First-principles data

- BaMo3(BO3)4 [C2]: r²SCAN+U spacing between the uppermost valence band and the next one of like spin 0.00 eV
- GdBi₃Cr₄O₁₂ [No. 6]: r²SCAN+U number of 6p electrons per bismuth atom in filled states 1.3, mean energy of the filled bismuth 6p states measured from the valence band edge -4.62 eV, number of 3d electrons per chromium atom in filled states 4.1, mean energy of the filled chromium 3d states measured from the valence band edge -2.54 eV, number of 2p electrons per oxygen atom in filled states 5.0, mean energy of the filled oxygen 2p states measured from the valence band edge -3.52 eV
- Ag2GeS3 [Cmc21]: hybrid DFT (HSE06) calculated direct gap Eg^dir 1.80 eV, calculated E_gap with SO coupling 1.62 eV [measured: smallest direct gap = 2.13 eV (powder, UV-vis diffuse reflectance), band gap = 1.98 eV (optical absorption edge)]
- LaAu2GaGe [P4/nmm]: DFT (r2SCAN) number of 4p electrons per germanium atom in filled states 3.0, occupied Ge 4p band center relative to the Fermi level -3.35 eV